{"formula": "N2O6Sr", "sg": "Fdd2", "xc": "r2SCAN", "high-frequency relative permittivity": 2.46, "ε_ion": 6.75, "refr. index": 1.57, "birefringence Δn": 0.138, "reflectance in the transparent region below the gap": 0.049, "αe [Å³ per formula unit]": 9.43, "measured": "N2O6Sr (Pa-3): electronic permittivity = 2.46, refractive index = 1.588 (single crystal, at 589 nm, 298 K)"}
{"formula": "GaAlAsSb", "sg": "R3m", "case": "-3% biaxial strain in the (0001) plane", "xc": "PBEsol", "V/N [Å^3/atom]": 24.7}
{"formula": "LaBiO2Se", "sg": "P21/m", "xc": "r2SCAN", "m*_DOS (electrons) [mₑ]": 2.6, "effective density of states at the conduction band edge at 300 K [per cm³]": 1e+20, "energy offset of the second conduction band from the first [eV]": 0.00, "effective mass (holes) [mₑ]": 1.2, "m*_DOS,h [mₑ]": 3.2, "Nv at 300 K [per cm³]": 1.4e+20}
{"formula": "Ca3GaN3", "sg": "P63/m", "xc": "r2SCAN", "u_rms of Ca along c at 298 K [angstrom]": 0.079, "rms vibrational amplitude of calcium in a direction perpendicular to c at 298 K [angstrom]": 0.079, "u_rms of Ga along c at 298 K [angstrom]": 0.079, "rms vibrational amplitude of gallium in a direction perpendicular to c at 298 K [angstrom]": 0.067, "u_rms of N along c at 298 K [angstrom]": 0.086, "rms vibrational amplitude of nitrogen in a direction perpendicular to c at 298 K [angstrom]": 0.078}
{"formula": "Ba2GaTe5Y", "sg": "Cmc2_1", "case": "Si replacing Ga", "xc": "r2SCAN+rVV10 with HSE06 band edges", "remark": "further charges may be stable", "0–0 transition energy for hole capture starting from charge state 0 [eV]": 0.68, "Franck–Condon shift for hole capture at charge 0 [eV]": 0.22, "mean phonon energy ħω for hole capture at q = 0 [meV]": 22, "Huang–Rhys factor (lower bound) for hole capture in the 0 charge state": 10.0, "classical barrier for nonradiative hole capture in charge state 0 [eV]": 0.24, "free-to-bound emission peak (radiative hole capture, initial q = 0) [eV]": 0.46}
{"formula": "MgPdSr", "sg": "Pnma", "xc": "r2SCAN", "4d-projected electron count per Pd site in the occupied bands": 9.7, "band center ε_4d − EF of occupied Pd states [eV]": -2.93}
{"formula": "AsBi2PSr6", "sg": "P2_1/c", "xc": "r2SCAN+rVV10 shifted to the HSE06 gap", "refractive index at 589 nm approximately along c*": 3.77, "n (E ∥ b, λ = 589 nm)": 3.95, "index of refraction at 9° to the a-axis for a wavelength of 589 nm": 3.95}
{"formula": "AgIn11Sr", "sg": "C2/m", "xc": "r2SCAN", "Sr 4d PDOS at EF (states/eV/Sr atom)": 0.30, "Ag 4d PDOS at EF (states/eV/Ag atom)": 0.049, "In 5s PDOS at EF (states/eV/In atom)": 0.11, "In 5p PDOS at EF (states/eV/In atom)": 0.27}
{"formula": "ILaO", "sg": "P4/nmm", "xc": "an estimate of Ce³⁺'s light (PBEsol ΔSCF and a learned potential's force constants)", "estimated Ce³⁺ Stokes shift [eV]": 0.16, "estimated spectral width of each of the two luminescence bands of trivalent cerium at 300 K [meV]": 165}
{"formula": "BaCr3O4", "sg": "Cmmm", "xc": "r2SCAN", "remark": "not the ground state", "magnetic moment [μB/atom]": 1.49}
{"formula": "AgCuLa2", "sg": "Pmn2_1", "xc": "r2SCAN", "average QTAIM charge of La [e]": 1.19, "average QTAIM charge of Cu [e]": -1.10, "average QTAIM charge of Ag [e]": -1.27}
{"formula": "FeIr2Mn", "sg": "P4/mmm", "xc": "r2SCAN", "Mn-site μ_spin magnitude (incl. SOC) [Bohr magnetons]": 3.45, "Fe-site μ_spin magnitude (incl. SOC) [Bohr magnetons]": 3.27, "Ir-site μ_spin magnitude (incl. SOC) [Bohr magnetons]": 0.42, "net spin magnetic moment including spin–orbit interaction [μB per formula unit]": 0.56}
{"formula": "ordered AlTe0.5Se0.5", "sg": "R3m", "xc": "r2SCAN+rVV10", "V/N [Å^3/atom]": 28.1}
{"formula": "AuNiYZn", "sg": "R3m", "case": "biaxial ε∥ = +2.25%, (0001) plane", "xc": "SevenNet-l3i5 (machine-learned potential)", "strain energy per atom [meV atom⁻¹]": 7.562, "mean biaxial stress (tension positive) [GPa]": 2.823}
{"formula": "CoSi4", "sg": "P3_121", "case": "neutral vacancy on the Co sublattice, 30 atoms/cell", "xc": "LDA", "remark": "doubtful: the average over energy may be far from the value at the Fermi level itself, and can even change the other way", "N(E) within ~0.4 eV of EF [states/eV per atom]": 0.294}
{"formula": "Ni2Pd16B3", "sg": "C2/m", "case": "(110) surface", "xc": "r2SCAN", "WF [eV]": 4.41}